Q: What does DFT-r2SCAN give for monoclinic Pd8Cu2Al [C2/m, No. 12]?
A: The volume is 14.2 Å³/atom.

Q: What does BEEF-vdW give for hexagonal YRuSi [P-6m2, No. 187]?
A: The volume is 19.5 Å³/atom.

Task: estimate the HISS result for Co7Ni5 [Pmm2] (+2% uniaxial strain along [001]) (remark: doubtful).
Answer: volume 12.2 Å³/atom

Task: estimate the r²SCAN+rVV10 result for monoclinic Na3TbY2Te6 [C2/m, No. 12].
Answer: volume 31.1 Å³/atom

Q: What does HISS give for tetragonal UBi2 [P4/nmm, No. 129] (remark: not the ground state; doubtful)?
A: The volume is 31.8 Å³/atom.
In experiments on it, the volume is 29.33 Å³/atom (diffraction).

Q: What does r²SCAN+rVV10 give for Co3Bi [Cmcm]?
A: The volume is 15.7 Å³/atom.

Task: estimate the DFT-r2SCAN result for triclinic Cs4AuI2Cl [P-1, No. 2].
Answer: volume 52.6 Å³/atom

Q: What does HSE06+D3 give for orthorhombic ZnSiN2 [Pna21]?
A: The volume is 10.1 Å³/atom.

Q: What does r²SCAN+rVV10 give for trigonal GaGeSbSe [P3m1, No. 156]?
A: The volume is 27.3 Å³/atom.

Q: What does DFT-PBEsol give for Fe3Pd4Co [I4/mmm]?
A: The volume is 13.1 Å³/atom.

Q: What does DFT-HSE06 give for tetragonal Sr2HfTiO6 [P4/mmm, No. 123] (under 10 GPa pressure)?
A: The volume is 12.3 Å³/atom.

Task: estimate the DFT-r2SCAN result for cubic Ti2WRe [Fm-3m, No. 225].
Answer: volume 15.4 Å³/atom

Task: estimate the DFT-PBEsol result for orthorhombic Na4Cu2PSb [Amm2, No. 38].
Answer: volume 21.7 Å³/atom

Q: What does DFT-r2SCAN give for triclinic Ni7Pd2As2 [P-1, No. 2]?
A: The volume is 12.2 Å³/atom.

Q: What does DFT-HSE06 give for monoclinic BaCu8In7O15F [Cm, No. 8]?
A: The volume is 14.5 Å³/atom.

Q: What does PET-OMat-S (machine-learned potential) give for rhombohedral MgGeN2 [R3m, No. 160] (+3% (10-10) biaxial strain)?
A: The volume is 12.9 Å³/atom.